{"formula": "NaTl-type LiCd", "xc": "PBEsol", "lowest Γ-point phonon frequency excluding acoustic modes (imaginary reported as negative) [cm^-1]": 119.6, "average linear thermal expansion coefficient at 300 K [10⁻⁶/K]": 25.90, "Grüneisen parameter at 300 K": 1.504, "molar heat capacity at constant pressure and 300 K [J/(mol K)]": 48.14, "S at 298.15 K [J/(mol K)]": 70.24, "experiment": "linear thermal expansion coefficient 38 10⁻⁶/K (293 K)"}
{"formula": "Hf₄CN₃", "sg": "Pm3̄m", "xc": "PET-OMAD-S (machine-learned potential)", "lowest Γ-point phonon frequency excluding acoustic modes (imaginary reported as negative) [cm^-1]": 147.0, "average linear thermal expansion coefficient at 300 K [10⁻⁶/K]": 6.156, "Grüneisen parameter at 300 K": 1.730, "molar heat capacity at constant pressure and 300 K [J/(mol K)]": 156.32, "S at 298.15 K [J/(mol K)]": 170.56}
{"formula": "half-Heusler YNiSb", "xc": "PBEsol", "lowest Γ-point phonon frequency excluding acoustic modes (imaginary reported as negative) [cm^-1]": 172.8, "average linear thermal expansion coefficient at 300 K [10⁻⁶/K]": 10.59, "Grüneisen parameter at 300 K": 1.677, "molar heat capacity at constant pressure and 300 K [J/(mol K)]": 72.42, "S at 298.15 K [J/(mol K)]": 102.12}
{"formula": "NaSnN", "sg": "P6₃mc", "xc": "PET-OMAD-S (machine-learned potential)", "lowest Γ-point phonon frequency excluding acoustic modes (imaginary reported as negative) [cm^-1]": 43.63, "average linear thermal expansion coefficient at 300 K [10⁻⁶/K]": 15.74, "basal-plane linear expansion coefficient α⊥ at 300 K [10⁻⁶/K]": 8.089, "c-axis coefficient of thermal expansion (CTE) at 300 K [10⁻⁶/K]": 31.04, "Grüneisen parameter at 300 K": 1.230, "molar heat capacity at constant pressure and 300 K [J/(mol K)]": 65.61}
{"formula": "TiTaC₂", "sg": "R3̄m", "xc": "PBEsol", "lowest Γ-point phonon frequency excluding acoustic modes (imaginary reported as negative) [cm^-1]": 191.6, "average linear thermal expansion coefficient at 300 K [10⁻⁶/K]": 5.275, "basal-plane linear expansion coefficient α⊥ at 300 K [10⁻⁶/K]": 5.039, "c-axis coefficient of thermal expansion (CTE) at 300 K [10⁻⁶/K]": 5.747, "Grüneisen parameter at 300 K": 1.683, "molar heat capacity at constant pressure and 300 K [J/(mol K)]": 72.12}
{"formula": "CuInS2", "sg": "R-3m", "xc": "PBEsol", "lowest Γ-point phonon frequency excluding acoustic modes (imaginary reported as negative) [cm^-1]": 72.17, "average linear thermal expansion coefficient at 300 K [10⁻⁶/K]": 2.900, "basal-plane linear expansion coefficient α⊥ at 300 K [10⁻⁶/K]": 3.776, "c-axis coefficient of thermal expansion (CTE) at 300 K [10⁻⁶/K]": 1.148, "Grüneisen parameter at 300 K": 0.288, "molar heat capacity at constant pressure and 300 K [J/(mol K)]": 91.12}
{"formula": "BaFe2P2", "sg": "I4/mmm", "xc": "PET-OMAD-S (machine-learned potential)", "lowest Γ-point phonon frequency excluding acoustic modes (imaginary reported as negative) [cm^-1]": 99.94, "average linear thermal expansion coefficient at 300 K [10⁻⁶/K]": 15.23, "Grüneisen parameter at 300 K": 1.584, "molar heat capacity at constant pressure and 300 K [J/(mol K)]": 110.95, "S at 298.15 K [J/(mol K)]": 132.50}
{"formula": "Al₂GaN₃", "sg": "I4/mmm", "xc": "PET-OMAD-S (machine-learned potential)", "lowest Γ-point phonon frequency excluding acoustic modes (imaginary reported as negative) [cm^-1]": 202.2, "average linear thermal expansion coefficient at 300 K [10⁻⁶/K]": 8.976, "basal-plane linear expansion coefficient α⊥ at 300 K [10⁻⁶/K]": 8.124, "c-axis coefficient of thermal expansion (CTE) at 300 K [10⁻⁶/K]": 10.68, "Grüneisen parameter at 300 K": 2.015, "molar heat capacity at constant pressure and 300 K [J/(mol K)]": 107.76}
{"formula": "A15 Mo₃Ge", "xc": "PET-OMAD-S (machine-learned potential)", "lowest Γ-point phonon frequency excluding acoustic modes (imaginary reported as negative) [cm^-1]": 134.6, "average linear thermal expansion coefficient at 300 K [10⁻⁶/K]": 6.389, "Grüneisen parameter at 300 K": 1.723, "molar heat capacity at constant pressure and 300 K [J/(mol K)]": 93.24, "S at 298.15 K [J/(mol K)]": 113.00}
{"formula": "SrGaSnH", "sg": "P3m1", "xc": "PBEsol", "lowest Γ-point phonon frequency excluding acoustic modes (imaginary reported as negative) [cm^-1]": 106.9, "average linear thermal expansion coefficient at 300 K [10⁻⁶/K]": 15.62, "basal-plane linear expansion coefficient α⊥ at 300 K [10⁻⁶/K]": 12.20, "c-axis coefficient of thermal expansion (CTE) at 300 K [10⁻⁶/K]": 22.46, "Grüneisen parameter at 300 K": 1.224, "molar heat capacity at constant pressure and 300 K [J/(mol K)]": 81.28}
{"formula": "hcp Sc", "sg": "P6₃/mmc", "case": "at p = 4 GPa", "xc": "PBEsol", "lowest Γ-point phonon frequency excluding acoustic modes (imaginary reported as negative) [cm^-1]": 141.8, "average linear thermal expansion coefficient at 300 K [10⁻⁶/K]": 6.349, "Grüneisen parameter at 300 K": 0.725, "molar heat capacity at constant pressure and 300 K [J/(mol K)]": 24.80, "S at 298.15 K [J/(mol K)]": 32.76, "experiment": "Sc (P63/mmc) at ambient pressure: heat capacity 25.52 J/(mol K) (298.15 K); Sc (hcp, P63/mmc) at ambient pressure: Grüneisen parameter 1.17 (lattice part, thermal expansion and heat capacity); Sc (hexagonal, P63/mmc) at ambient pressure: linear thermal expansion coefficient 10.2 10⁻⁶/K; Sc (α, P63/mmc) at ambient pressure: standard entropy 8.28 cal/(mol K) (298 K)"}
{"formula": "pyrite-type AuSb₂", "case": "at p = 4 GPa", "xc": "PET-OMAD-S (machine-learned potential)", "lowest Γ-point phonon frequency excluding acoustic modes (imaginary reported as negative) [cm^-1]": 43.68, "average linear thermal expansion coefficient at 300 K [10⁻⁶/K]": 7.438, "Grüneisen parameter at 300 K": 1.341, "molar heat capacity at constant pressure and 300 K [J/(mol K)]": 73.26, "S at 298.15 K [J/(mol K)]": 129.57, "experiment": "AuSb2 (Pa-3) at ambient pressure: heat capacity 18.5 cal/(mol K) (298 K), standard entropy 28.5 cal/(mol K) (298 K)"}
{"formula": "anti-CdCl2-type Cs₂O", "case": "at p = 4.5 GPa", "xc": "PBEsol", "lowest Γ-point phonon frequency excluding acoustic modes (imaginary reported as negative) [cm^-1]": 66.82, "average linear thermal expansion coefficient at 300 K [10⁻⁶/K]": 16.50, "basal-plane linear expansion coefficient α⊥ at 300 K [10⁻⁶/K]": 44.12, "c-axis coefficient of thermal expansion (CTE) at 300 K [10⁻⁶/K]": -38.72, "Grüneisen parameter at 300 K": 1.298, "molar heat capacity at constant pressure and 300 K [J/(mol K)]": 72.81, "experiment": "Cs2O (R-3m) at ambient pressure: heat capacity 76 J/(mol K) (298 K)"}
{"formula": "tetragonal PbTiO₃", "sg": "P4mm", "case": "at p = 10 GPa", "xc": "PET-OMAD-S (machine-learned potential)", "lowest Γ-point phonon frequency excluding acoustic modes (imaginary reported as negative) [cm^-1]": 39.88, "average linear thermal expansion coefficient at 300 K [10⁻⁶/K]": 1.829, "Grüneisen parameter at 300 K": 0.336, "molar heat capacity at constant pressure and 300 K [J/(mol K)]": 101.35, "S at 298.15 K [J/(mol K)]": 124.50, "experiment": "PbTiO3 (distorted CaTiO3 type, P4mm) at ambient pressure: standard entropy 26.75 cal/(mol K) (298 K); PbTiO3 (P4mm) at ambient pressure: linear thermal expansion coefficient -6.63 10⁻⁶/K (298 to 763 K, mean coefficient of the unit-cell volume), heat capacity 106 J/(mol K) (single crystal, 298 K, DSC over 298-1273 K)"}
{"formula": "half-Heusler TiPtGe", "sg": "F4̄3m", "case": "at p = 3 GPa", "xc": "PBEsol", "lowest Γ-point phonon frequency excluding acoustic modes (imaginary reported as negative) [cm^-1]": 205.4, "average linear thermal expansion coefficient at 300 K [10⁻⁶/K]": 6.353, "Grüneisen parameter at 300 K": 1.546, "molar heat capacity at constant pressure and 300 K [J/(mol K)]": 69.54, "S at 298.15 K [J/(mol K)]": 89.19}
{"formula": "CdMgSe₂", "sg": "P3m1", "xc": "PBEsol", "lowest Γ-point phonon frequency excluding acoustic modes (imaginary reported as negative) [cm^-1]": 40.61, "average linear thermal expansion coefficient at 300 K [10⁻⁶/K]": 3.497, "basal-plane linear expansion coefficient α⊥ at 300 K [10⁻⁶/K]": 4.385, "c-axis coefficient of thermal expansion (CTE) at 300 K [10⁻⁶/K]": 1.720, "Grüneisen parameter at 300 K": 0.363, "molar heat capacity at constant pressure and 300 K [J/(mol K)]": 94.32}